First-principles data

compound & symmetry & system & functional & remark & result & observed \\
\hline
trigonal Cu2Pt(NH3)2(CN)6 & P-3m1 & - & r²SCAN+rVV10 & - & nearest neighbours (N–H) 1.02 Å; nearest neighbours (C–N) 1.16 Å; nearest neighbours (Cu–N) 1.92 Å; nearest neighbours (Pt–C) 2.01 Å & - \\
hexagonal CrPdP & P-62m & - & r2SCAN & - & resistivity times mean free path along worst axis 49.6 ×10⁻¹⁶ Ω m²; spin polarisation of current 13 % & - \\
orthorhombic Sr3Ni2O5 & Immm & - & r²SCAN+U & - & electron mass (along b) 0.31 m_e; electron mass (along c) 3.8 m_e; electron mass (along a) 13 m_e & - \\
hexagonal NaAlSi & P-6m2 & - & rSCAN & - & volume 24.1 Å³/atom & NaAlSi (P4/nmm): volume = 21.03 Å³/atom (diffraction) \\
orthorhombic Sc3RhSi3 & Pnma & - & r2SCAN & - & volume 17.1 Å³/atom & - \\
Co3Ir & Imm2 & - & r2SCAN & - & resistivity times mean free path along worst axis 9.20 ×10⁻¹⁶ Ω m²; spin polarisation of current 14 % & - \\
monoclinic Y6SnSb5 & C2/m & 121Sb Mössbauer spectrum & r²SCAN+rVV10 & - & mean isomer shift against InSb 1.33 mm/s & - \\
orthorhombic C3H5KN2O5 & Pnnm & - & r²SCAN+rVV10 & - & formation energy -1.00 eV/atom & - \\
AuSnBi & F-43m & - & OFR2 & - & formation energy -0.02 eV/atom & - \\
HfSi0.5Ge1.5 & Cmcm & random alloy & r2SCAN & - & formation energy -0.49 eV/atom & - \\
tetragonal SrNiOS & P4/nmm & - & r2SCAN & - & rms displacement at 298 K (S, c) 0.094 Å; rms displacement at 298 K (S, perpendicular to c) 0.095 Å & - \\
monoclinic Na2BaCeSe4 & P2/m & - & r²SCAN+rVV10 & - & mean Bader charge (Na) 0.86 e; mean Bader charge (Ba) 1.40 e; mean Bader charge (Ce) 1.87 e; mean Bader charge (Se) -1.25 e & - \\
Li2Tl2GeTe4 & Ibam & - & HSE06 & - & calculated least direct gap 1.29 eV & - \\
monoclinic Mg2MnI6 & C2/m & constrained to the Mg2CaI6 lattice & r²SCAN+rVV10 & without LO-TO splitting & highest zone-center phonon frequency 236 cm-1 & - \\
rhombohedral NH4Be2(BO3)F2 & R3 & - & r²SCAN and r²SCAN+rVV10 & - & electronic permittivity 2.23; ionic permittivity 2.86; refractive index 1.49; birefringence 0.075; reflectance below the gap 0.039; electronic polarisability 7.44 Å³ per formula unit & - \\
orthorhombic Ca2SiS4 & Pnma & Cl-on-S substitution, crystallographic site 8d, x/a = 0.17, y/b = 0.54, z/c = 0.27 & r²SCAN with HSE06 band edges & - & zero phonon line (hole capture at charge 0) 2.68 eV; relaxation energy (hole capture at charge 0) 1.34 eV; mean phonon energy (hole capture at charge 0) 29 meV; lower bound on the Huang Rhys factor (hole capture at charge 0) 45.8; classical barrier to nonradiative capture (hole capture at charge 0) 0.34 eV; emission peak if radiative (hole capture at charge 0) 1.34 eV & - \\